Computed values

formula; space group; experiment; functional; volume [Å³ per atom]
Pd3Sn; Pmmn; Pd3Sn (Pm-3m): volume 15.61 Å³/atom (diffraction); r²SCAN; 16.0
TiPt2Zn2; C2/m; -; PBEsol; 14.4
Ni8Li3ZnGe4; I4/mmm; -; PBEsol; 11.6
Cs2CuMnCl6; I4/mmm; -; r²SCAN; 26.3